Simulation summary

Formula & Symmetry & System & lab value & Method & Remark & Result \\
\hline
AlInN2 (100) [wurtzite (11-20)]/B6P (0001) interface, lattice match 2 & - & - & - & r2SCAN+rVV10 & - & work of separation 4.05 J/m²; shortest distance across 1.52 Å; interface dipole -0.915 eV \\
Rb3PbCl5 (rubidium lead chloride) & Pnma & - & - & HSE06 & - & electronic permittivity 2.85; refractive index 1.69; birefringence 0.007; reflectance below the gap 0.066; electronic polarisability 25.2 Å³ per formula unit \\
ZnBeSe2 & I-42d & - & - & r2SCAN+rVV10 & - & calculated band gap 3.08 eV \\
rhombohedral Al2O3 (0001) on top of TiS2 (0001) & - & - & - & r2SCAN+rVV10 with HSE06 band edges & - & valence offset (film less substrate) -0.843 eV; conduction offset (film less substrate) 6.74 eV \\
Y-Ir-Zn compound Y6Ir5Zn & Immm & - & - & r2SCAN & - & unscreened plasma energy of free electrons 3.99 eV; least unscreened plasma energy over polarisations 3.89 eV; lowest plasmon 11.07 eV; plasmonic quality −ε1/ε2 at 633 nm 0.67; sunlight absorbed by an opaque piece 38 %; daylight through a 10 nm film 46 % \\
YMnAlS4 (yttrium manganese aluminum sulfide) & Imma & T = 600 K & - & r2SCAN & - & lattice thermal conductivity (a) 1.9 W/(m K); lattice thermal conductivity (b) 2.0 W/(m K); lattice thermal conductivity (c) 1.8 W/(m K) \\
CaTi2SnO6 (calcium titanium tin oxide) & Amm2 & - & - & HSE06 & - & calculated band gap 2.99 eV \\
Na2CuP (sodium copper phosphide) & Cmcm & T = 300 K & - & r2SCAN & - & lattice thermal conductivity within one 100 nm grain (a) 2.3 W/(m K); lattice thermal conductivity within one 100 nm grain (b) 2.0 W/(m K); lattice thermal conductivity within one 100 nm grain (c) 3.4 W/(m K) \\
UBrCl4 & P-1 & - & - & r2SCAN+rVV10 & - & energy above hull 3 meV/atom; cohesive energy 3.98 eV/atom; density 4.16 g/cm³; formation energy with spin-orbit coupling -1.872 eV/atom \\
W-Pt compound W8Pt & I4/mmm & - & - & PET-MAD-S 1.6 (machine-learned potential) & - & lowest optical phonon at the zone centre (negative if imaginary) 73.19 cm⁻¹ \\
chalcopyrite AgAlSe2 & I-42d & at 2 GPa & AgAlSe2 (I-42d) at ambient pressure: volume 23.83 Å³/atom (diffraction) & r2SCAN & - & volume 23.9 Å³ per atom \\
Sr2CoGe2 (strontium cobalt germanide) & C2/m & - & - & r2SCAN & - & nearest neighbours (Co–Ge) 2.38 Å; nearest neighbours (Sr–Ge) 3.09 Å \\
C15H8F5NO3 & P21 & - & - & r2SCAN+rVV10 shifted to the HSE06 gap & - & onset of direct absorption at 1 per μm 4.46 eV; calculated onset above band gap 0.04 eV; onset of direct absorption at 10 per μm 4.46 eV; direct absorption at 589 nm 0.00 per μm; efficiency of an ideal solar cell 0.5 μm thick by direct absorption 0.0 % \\
tantalum dioxide (TaO2) & I41/a & T = 300 K & - & r2SCAN & - & frequency below which heat is carried in 100 nm grains (50%) 83 cm-1; frequency below which heat is carried in 100 nm grains (90%) 249 cm-1 \\
Pt-Zn compound PtZn2 & Cmcm & - & - & r2SCAN & - & states at the Fermi level per eV per atom of its element (Pt 5d) 0.15; states at the Fermi level per eV per atom of its element (Zn 3d) 0.006 \\
Sr-Pt-Al compound Sr3Pt4Al4 & I-43m & (100) face, top layer 2 Pt, then 2 Al & - & r2SCAN & - & outer atoms move out from slab middle (Pt) -0.21 Å \\
amorphous 58.2SiO2-36ZnO-5.8P2O5 (mol%) & - & - & - & r2SCAN+rVV10 & a learned potential made the glass & density 3.002 g/cm³; Young's modulus 56.890 GPa; mean coordination of the cations 3.986; mean bond length 1.730 Å; formation energy -2.535 eV/atom \\
MoPt2-type VPt2 & - & T = 600 K & - & r2SCAN & metallic, and in good metals electrons carry most of the heat; by PBEsol, their part is 55 W/(m K) at 300 K; the lattice part leaves out scattering by electrons, so may be too high & lattice thermal conductivity (a) 6.4 W/(m K); lattice thermal conductivity (b) 3.5 W/(m K); lattice thermal conductivity (c) 2.9 W/(m K) \\
Fr2RbCmF6 & Fm-3m & - & - & r2SCAN shifted to the HSE06 gap & - & onset of direct absorption at 10 per μm 7.80 eV; direct absorption at 589 nm 0.00 per μm; efficiency of an ideal solar cell 0.5 μm thick by direct absorption 0.0 % \\
Ti-Ni-Cu compound TiNi2Cu & Pmmn & - & - & r2SCAN & - & permittivity at 633 nm (ε1) 3.0; permittivity at 633 nm (ε2) 31 \\
Zr(PO4)F & C2/c & - & - & r2SCAN & - & mean on site force constant (Zr) 406 N/m; mean on site force constant (P) 1008 N/m; mean on site force constant (O) 352 N/m; mean on site force constant (F) 119 N/m \\
WReSSe3 & Pmn21 & - & - & r2SCAN+rVV10 & - & lowest optical phonon at the zone centre (negative if imaginary) 21.97 cm⁻¹ \\
TaPd2 & Immm & - & - & r2SCAN & without LO-TO splitting & highest zone-center phonon frequency 205 cm⁻¹ \\
LaWGe3 (lanthanum tungsten germanide) & P63/mmc & - & - & r2SCAN & metallic, and in good metals electrons carry most of the heat & bulk over shear modulus 1.57; longitudinal sound speed 4.98 km/s; transverse sound speed 2.92 km/s; mean sound speed 3.24 km/s; Debye temperature 357 K; minimum lattice thermal conductivity 0.82 W/(m K) \\
Ti4VIr5 & Pmmm & - & - & r2SCAN & - & mean Bader basin volume (Ti) 8.8 Å³; mean Bader basin volume (V) 9.1 Å³; mean Bader basin volume (Ir) 20.3 Å³ \\
RhSi3P3 & P21 & (100) surface, ending in half a plane of Si over Si2P, from the bulk band edges & - & HSE06 & - & surface electron affinity 4.01 eV \\
Sr2AuP & R3m & - & - & PBEsol & - & volume 30.4 Å³ per atom \\
Bi3FeO7 (bismuth iron oxide) & P21 & T = 300 K & - & r2SCAN+U & - & median free path (heat carriers) 28 nm; median speed (heat carriers) 2.0 km/s; median lifetime (heat carriers) 13 ps \\
MgZnS2 & Pmc21 & - & - & HSE06 & - & calculated band gap 3.83 eV \\
Pb2Te3 & C2/c & - & - & r2SCAN + spin-orbit coupling & The undoped crystal's own electrons and holes change the coefficient by 10 μV/K or more up to 10¹⁸ per cm³ at 300 K, up to 10¹⁹ at 600 K and up to 10²⁰ at 900 K, and the second set's often at heavier doping and lower temperature too. Those values hang on the gap, and on giving electrons and holes the same relaxation time. r2SCAN usually makes a gap too narrow. HSE06 gives these bands a gap of 0.42 eV & undoped Seebeck coefficient (third, 300 K) -304 μV/K; undoped Seebeck coefficient (third, 600 K) -127 μV/K; undoped Seebeck coefficient (third, 900 K) -58 μV/K \\
ordered Hf0.5Zr0.5O2 & Pc & Al–Ga defect pair (Al_Hf–Ga_Hf), modeled as an ordered alloy & - & r2SCAN & - & binding energy (positive if they attract) (Al_Hf(-1) + Ga_Hf(-1) → Al_Hf–Ga_Hf(-2)) 0.15 eV \\
Cr-Mn-Fe compound CrMn2Fe4 & P1 & - & - & r2SCAN & - & mean Bader basin volume (Cr) 11.9 Å³; mean Bader basin volume (Mn) 12.3 Å³; mean Bader basin volume (Fe) 12.6 Å³ \\